{"formula": "Li2MnBr6", "sg": "R-3", "xc": "HSE06 hybrid DFT", "calculated minimum direct band gap [eV]": 1.44}
{"formula": "AgF2", "sg": "I4/mcm", "experiment": "AgF2 (alpha-AgF2, Pbca): band gap = 2.2 eV (ceramic, spectroscopic ellipsometry)", "xc": "HSE06 hybrid DFT", "calculated minimum direct band gap [eV]": 1.08, "calculated band gap in the presence of spin-orbit coupling [eV]": 0.92, "calculated direct band gap with SOC [eV]": 0.92}
{"formula": "RbHIF7", "sg": "P-1", "xc": "HSE06 hybrid DFT", "calculated minimum direct band gap [eV]": 6.50, "calculated band gap in the presence of spin-orbit coupling [eV]": 6.10, "calculated direct band gap with SOC [eV]": 6.13}
{"formula": "Ag3NbTe2Se2", "sg": "Cmm2", "xc": "HSE06 hybrid DFT", "calculated minimum direct band gap [eV]": 2.20, "calculated band gap in the presence of spin-orbit coupling [eV]": 1.61, "calculated direct band gap with SOC [eV]": 2.16}
{"formula": "CdHf2TeO8", "sg": "Cmmm", "xc": "r2SCAN meta-GGA", "calculated minimum direct band gap [eV]": 3.01, "calculated band gap in the presence of spin-orbit coupling [eV]": 2.75}
{"formula": "Li3AgU3Se8", "sg": "R-3m", "xc": "r2SCAN meta-GGA", "calculated minimum direct band gap [eV]": 0.58, "calculated band gap in the presence of spin-orbit coupling [eV]": 0.49}
{"formula": "ZnMoTeO6", "sg": "P21212", "xc": "HSE06 hybrid DFT", "calculated minimum direct band gap [eV]": 4.33}
{"formula": "Cs2Te5", "sg": "Cmcm", "xc": "HSE06 hybrid DFT", "calculated minimum direct band gap [eV]": 0.91, "calculated band gap in the presence of spin-orbit coupling [eV]": 0.82, "calculated direct band gap with SOC [eV]": 0.82}